Table 3. First electron affinity of some elements
Element	EA (kJ/mol)
palladium (Pd)	54
silver (Ag)	126